Cu6Ag6Sb4SeS12 (I-43m) / r²SCAN / states at the Fermi level per eV per atom of its element (Ag 4d) 0.081 / states at the Fermi level per eV per atom of its element (Cu 3d) 0.99 / states at the Fermi level per eV per atom of its element (Sb 5s) 0.011 / states at the Fermi level per eV per atom of its element (Sb 5p) 0.094 / states at the Fermi level per eV per atom of its element (Se 4p) 0.22 / states at the Fermi level per eV per atom of its element (S 3p) 0.54
C14H22CuN4 (P-1) / SOGGA11 / largest spin moment on one atom 0.565 μB
Cu4Pd (Immm) / r²SCAN / bulk modulus 167 GPa
(10-12)-oriented InCu5 surface (P-62m) / r²SCAN / surface energy 1.38 J/m2
Ni4Y3B4N3 (I4/mmm) / r²SCAN / electrons per atom (filled shells, N 2p) 4.1 / band centre from the Fermi level (filled shells, N 2p) -5.38 eV
Al2SrGe2O8 (P-3) / PBEsol+D3 (remark: doubtful) / hole mass (harmonic mean over directions) 5.411 m_e
huntite-type dysprosium aluminium borate, at 600 kelvin / r²SCAN / frequency below which heat is carried in 100 nm grains (50%) 142 cm-1 / frequency below which heat is carried in 100 nm grains (90%) 383 cm-1
GaNi2Hf2 (Cmmm) / r²SCAN / states at the Fermi level per eV per atom of its element (Hf 5d) 0.78 / states at the Fermi level per eV per atom of its element (Ni 3d) 0.33 / states at the Fermi level per eV per atom of its element (Ga 4s) 0.035 / states at the Fermi level per eV per atom of its element (Ga 4p) 0.38
BiPt4Pd2 (C2/m) / r²SCAN / states at Fermi level with spin-orbit coupling 0.81 per eV per atom
Rb4B9S9 (P-1) / r²SCAN / mean Bader basin volume (Rb) 29.8 Å³ / mean Bader basin volume (B) 5.6 Å³ / mean Bader basin volume (S) 34.7 Å³
GaIr2Nb2Sb (I-42d) / r²SCAN / mean phonon frequency (Nb) 203 cm-1 / mean phonon frequency (Ir) 142 cm-1 / mean phonon frequency (Ga) 174 cm-1 / mean phonon frequency (Sb) 169 cm-1
PtO2(110)/CuCl(110) / r²SCAN+rVV10 with HSE06 band edges / valence offset (film less substrate) -0.31 eV / conduction offset (film less substrate) -0.56 eV
Al3ZnZr3 (C2/m) / r²SCAN / states at the Fermi level 0.54 per eV per atom
AgHoBaSe3 (Cmcm) / r²SCAN+rVV10 (remark: 4f levels left out) / energy above hull 0.0 meV/atom / density 6.78 g/cm³
InAu6Sc (C2/m) / r²SCAN / interband ε2 (0.5 eV) 65 / interband ε2 (0.75 eV) 43 / interband ε2 (1 eV) 40 / interband ε2 (1.25 eV) 48 / interband ε2 (1.5 eV) 39 / interband ε2 (2 eV) 24
α-ThC2 (C2/c) / PET-MAD (a learned potential that was trained on r²SCAN), at its own relaxed structure and not DFT's / volume 15.2 Å³/atom; vs experimental value: volume 14.69 Å³/atom (diffraction)
HgNa3F6 (R3) / r²SCAN / lowest optical phonon at the zone centre (negative if imaginary) 12.22 cm⁻¹
TiGeO4 (I-4m2) / r²SCAN shifted to the HSE06 gap / onset of direct absorption at 1 per μm 4.29 eV / theoretical onset above band gap 0.26 eV / onset of direct absorption at 10 per μm 4.71 eV / direct absorption at 589 nm 0.00 per μm / efficiency of an ideal solar cell 0.5 μm thick by direct absorption 0.0 %
C12H10Cl2CsN2O4 (P-1) / HSE06 / theoretical band gap 0.77 eV
AlGa3PAs3 (Pmm2), ε_[010] = -1.5%, uniaxial / PBEsol / energy relative to the unstrained cell 1.856 meV/atom / uniaxial stress, positive in tension -1.811 GPa
LaYAgZn (F-43m), (110) surface, 7.7 Å film / HSEsol / work function 3.17 eV
tetragonal SrSnO3 (I4/mcm), Sn vacancy / r²SCAN with HSE06 band edges / transition level above valence band (+1/0) 1.27 eV / transition level below conduction band (+1/0) 2.21 eV / transition level above valence band (0/-1) 1.78 eV / transition level below conduction band (0/-1) 1.70 eV
SbAt3Cl8 (P-1) / r²SCAN+rVV10 / mean Bader charge (Sb) 2.32 e / mean Bader charge (At) 0.53 e / mean Bader charge (Cl) -0.49 e
AgFr2Cl6 (Fm-3m), pressurized to 3 GPa / MGGAC / density of states within about 0.2 eV of the Fermi level 0.426 states/eV per atom